Simulation summary

At the PBEsol+DMFT at 600 K with a fixed double counting, paramagnetic level, Co2Y in #191 (double counting: fixed, kelvin: 600) shows a charge gap of the paramagnetic DMFT solution of 0.0 eV, a mass renormalisation factor within DMFT of 1.9, a γ_DMFT per f.u. of 36.4 mJ/(mol K²), a largest PM-state long-lived site magnetic moment along one axis calculated with DMFT of 0.5 Bohr magnetons and a largest single-axis instantaneous local moment from dynamical mean-field theory of 1.51 Bohr magnetons. In experiments on Co2Y (Fd-3m), the band gap is 0 eV (a metal, no gap) and the Sommerfeld coefficient is 36.3 mJ/(mol K²).
At the PET-OMAD-S (machine-learned potential) level, GaBP2 in #160 shows a lowest optical phonon frequency at Γ (imaginary shown as negative) of 115.8 cm^-1, a mean linear expansion coefficient α at room temperature of 4.830 ppm/°C, a CTE perpendicular to c at room temperature of 6.650 ppm/°C, a c-axis coefficient of thermal expansion (CTE) at room temperature of 1.191 ppm/°C, a thermodynamic Grüneisen parameter γth at room temperature of 0.760 and a CP(T = 300 K) of 77.44 J/(mol K).
At the PBEsol, quasi-harmonic to first order, at constant pressure, with the electrons' part, if any level, Pt5PdUTh in #123 shows a constant-pressure heat capacity at room temperature calculated with PBEsol of 205.6 J/(mol K).
According to GGA-PBEsol, ε-FeSi has a lowest optical phonon frequency at Γ (imaginary shown as negative) of 212.6 cm^-1, a mean linear expansion coefficient α at room temperature of 6.907 ppm/°C, a thermodynamic Grüneisen parameter γth at room temperature of 1.564, a CP(T = 300 K) of 41.48 J/(mol K) and an entropy S at T = 298.15 K of 36.76 J/(mol K). Experimentally, FeSi (P213) has a linear thermal expansion coefficient of 13 10⁻⁶/K (298 K), a heat capacity of 11.4 cal/(mol K) (298 K) and a standard entropy of 44.7 J/(mol K) (298 K).
According to GGA-PBEsol, TaHfB4 in #47 has a mean linear expansion coefficient α at room temperature of 5.586 ppm/°C, a thermodynamic Grüneisen parameter γth at room temperature of 1.693, a CP(T = 300 K) of 98.40 J/(mol K) and an entropy S at T = 298.15 K of 88.50 J/(mol K).
According to a learned potential, harmonic, at constant volume, on a structure that the potential relaxed and DFT didn't, Ca4Al6O13 in I-43m has a MLIP harmonic CV(298 K) of 396 J/(mol K).
At the PET-OMAD-S (machine-learned potential) level, zinc-blende InSb shows a mean linear expansion coefficient α at room temperature of 0.135 ppm/°C, a thermodynamic Grüneisen parameter γth at room temperature of 0.016, a CP(T = 300 K) of 48.34 J/(mol K) and an entropy S at T = 298.15 K of 87.68 J/(mol K). In experiments on InSb (F-43m), the linear thermal expansion coefficient is 5.04 10⁻⁶/K (300 K, handbook value), the Grüneisen parameter is 0.5 (298 K), the heat capacity is 11.82 cal/(mol K) (298 K) and the standard entropy is 86.2 J/(mol K) (298.15 K).
According to self-consistent phonons (a learned potential corrected by r²SCAN+rVV10, on DFT's structure as the potential relaxed it when warm), rock-salt TlCl in Fm-3m (temperature: 300) has a vibrational entropy at room temperature from SCPH with an r2SCAN-corrected machine-learning potential of 111.6 J/(mol K) and a lowest temperature of dynamical stability from SCPH with an r2SCAN-corrected MLIP of 0.0 K. In the lab, TlCl (Pm-3m) shows a standard entropy of 26.59 cal/(mol K) (298 K).
At the PET-OMAD-S (machine-learned potential) level, D022 TiAl3 in I4/mmm shows a lowest optical phonon frequency at Γ (imaginary shown as negative) of 200.6 cm^-1, a mean linear expansion coefficient α at room temperature of 13.37 ppm/°C, a CTE perpendicular to c at room temperature of 12.30 ppm/°C, a c-axis coefficient of thermal expansion (CTE) at room temperature of 15.51 ppm/°C, a thermodynamic Grüneisen parameter γth at room temperature of 1.714 and a CP(T = 300 K) of 90.00 J/(mol K). Measurements on it find a linear thermal expansion coefficient of 10.65 10⁻⁶/K (293 to 1143 K), a linear thermal expansion coefficient of 14 10⁻⁶/K, a linear thermal expansion coefficient of 13.5 10⁻⁶/K and a heat capacity of 98.38 J/(mol K) (298 K).
At the r²SCAN, harmonic, at constant volume level, LuLiO2 in #141 shows a lattice specific heat at 298 K in the harmonic approximation (r2SCAN) of 82.0 J/(mol K).
According to a learned potential, harmonic, on a structure that the potential relaxed and DFT didn't, NaSbF6 in P312 has a first phononic band gap edge ratio from a machine-learned interatomic potential (upper/lower, 1 when there is no gap) of 1.07, a zero-point vibrational energy (ZPVE) from a machine-learning interatomic potential of 56.2 meV/atom and a vibrational entropy at 298 K by a learned potential of 208.8 J/(mol K).
At the GGA-PBEsol level, hexagonal diamond (C) shows an entropy S at T = 298.15 K of 2.428 J/(mol K). When C (graphite, P63/mmc) is measured, the standard entropy is 5.686 J/(mol K) (298 K).
At the PBEsol, harmonic level, CdSc3O in #221 (element: Cd) shows a ratio of upper to lower edge frequency of the lowest phonon band gap (PBEsol, 1 if no gap) of 1.18, a zero-point vibrational energy calculated with PBEsol of 43.1 meV/atom, a PBEsol vibrational entropy S_vib at 298 K of 134.5 J/(mol K), a phonon band centre of the Cd sublattice (DFT-PBEsol) of 113 cm^-1, a mean force constant of Cd (PBEsol) of 90 N/m and a 1D u_rms (Cd, 0 K, PBEsol) of 0.0375 angstrom.
At the PET-OMAD-S (machine-learned potential) level, CsCl-type CuSc shows a mean linear expansion coefficient α at room temperature of 13.61 ppm/°C, a thermodynamic Grüneisen parameter γth at room temperature of 1.541, a CP(T = 300 K) of 48.54 J/(mol K) and an entropy S at T = 298.15 K of 74.28 J/(mol K).
According to PBEsol with the coupling to phonons, SrPt3P in P4mm has an electronic specific heat coefficient γ of 15.80 mJ/(mol K²). Experiment gives SrPt3P (P4/nmm) a Sommerfeld coefficient of 12.7 mJ/(mol K²) (polycrystal, specific heat).
At the GGA-PBEsol level, SrRh2P2 in I4/mmm shows a lowest optical phonon frequency at Γ (imaginary shown as negative) of 98.96 cm^-1, a mean linear expansion coefficient α at room temperature of 11.69 ppm/°C, a thermodynamic Grüneisen parameter γth at room temperature of 1.437, a CP(T = 300 K) of 117.70 J/(mol K) and an entropy S at T = 298.15 K of 158.35 J/(mol K).
At the GGA-PBEsol level, Zn2SrN2 in #164 shows a lowest optical phonon frequency at Γ (imaginary shown as negative) of 129.2 cm^-1, a mean linear expansion coefficient α at room temperature of 12.02 ppm/°C, a CTE perpendicular to c at room temperature of 10.96 ppm/°C, a c-axis coefficient of thermal expansion (CTE) at room temperature of 14.16 ppm/°C, a thermodynamic Grüneisen parameter γth at room temperature of 1.641 and a CP(T = 300 K) of 108.95 J/(mol K).
At the GGA-PBEsol level, L12 Cu3Au in #221 (P = 4 GPa) shows a lowest optical phonon frequency at Γ (imaginary shown as negative) of 131.3 cm^-1, a mean linear expansion coefficient α at room temperature of 12.01 ppm/°C, a thermodynamic Grüneisen parameter γth at room temperature of 2.213, a CP(T = 300 K) of 97.64 J/(mol K) and an entropy S at T = 298.15 K of 137.56 J/(mol K). When Cu0.75Au0.25 (Pm-3m) at ambient pressure is measured, the heat capacity is 24.5 J/(mol K) (298.15 K, isothermal calorimetry) and the standard entropy is 37.15 J/(mol K) (S(298.15 K) - S(0) from isothermal calorimetry). When Cu3Au (Cu3Au I, ordered, Pm-3m) at ambient pressure is measured, the linear thermal expansion coefficient is 15.9 10⁻⁶/K (293 K).
At the r²SCAN, harmonic, at constant volume level, K2Sn2O3 in R32 (element: K) shows a lattice specific heat at 298 K in the harmonic approximation (r2SCAN) of 154.7 J/(mol K).
At the GGA-PBEsol level, rock-salt TiC in Fm-3m shows a mean linear expansion coefficient α at room temperature of 5.568 ppm/°C, a thermodynamic Grüneisen parameter γth at room temperature of 1.567, a CP(T = 300 K) of 34.18 J/(mol K) and an entropy S at T = 298.15 K of 23.82 J/(mol K). In the lab, TiC (Fm-3m) shows a linear thermal expansion coefficient of 7.6 10⁻⁶/K (CVD fiber), a heat capacity of 8.08 cal/(mol K) (298.15 K, low-temperature calorimetry) and a standard entropy of 24 J/(mol K) (NaCl type, 298 K).
According to PBEsol, harmonic, zircon-type VScO4 has a ratio of upper to lower edge frequency of the lowest phonon band gap (PBEsol, 1 if no gap) of 1.55, a zero-point vibrational energy calculated with PBEsol of 72.9 meV/atom, a PBEsol vibrational entropy S_vib at 298 K of 113.4 J/(mol K) and a constant-volume heat capacity at 298 K (PBEsol, harmonic approximation) of 110.4 J/(mol K).
According to PBEsol, harmonic, at constant volume, Ra2AcSbO6 in R-3 has a constant-volume heat capacity at 298 K (PBEsol, harmonic approximation) of 212 J/(mol K).
At the GGA-PBEsol level, zinc-blende GaSb in #216 shows a mean linear expansion coefficient α at room temperature of 6.479 ppm/°C, a thermodynamic Grüneisen parameter γth at room temperature of 0.730, a CP(T = 300 K) of 47.80 J/(mol K) and an entropy S at T = 298.15 K of 77.32 J/(mol K). Experiment gives GaSb (F-43m) a linear thermal expansion coefficient of 6.1 10⁻⁶/K (cubic, single crystal, 300 K), a Grüneisen parameter of 0.75 (high-temperature value, thermal expansion), a heat capacity of 48.16 J/(mol K) (sphalerite, 273.2 K) and a standard entropy of 18.48 cal/(mol K) (298 K).
At the GGA-PBEsol level, NaI in #225 shows a mean linear expansion coefficient α at room temperature of 41.90 ppm/°C, a thermodynamic Grüneisen parameter γth at room temperature of 1.739, a CP(T = 300 K) of 52.16 J/(mol K) and an entropy S at T = 298.15 K of 97.72 J/(mol K). Measurements on it find a linear thermal expansion coefficient of 44.7 10⁻⁶/K (300 K), a Grüneisen parameter of 1.59 (298.15 K, thermodynamic), a heat capacity of 52.1 J/(mol K) (298 K) and a standard entropy of 98.5 J/(mol K) (298 K).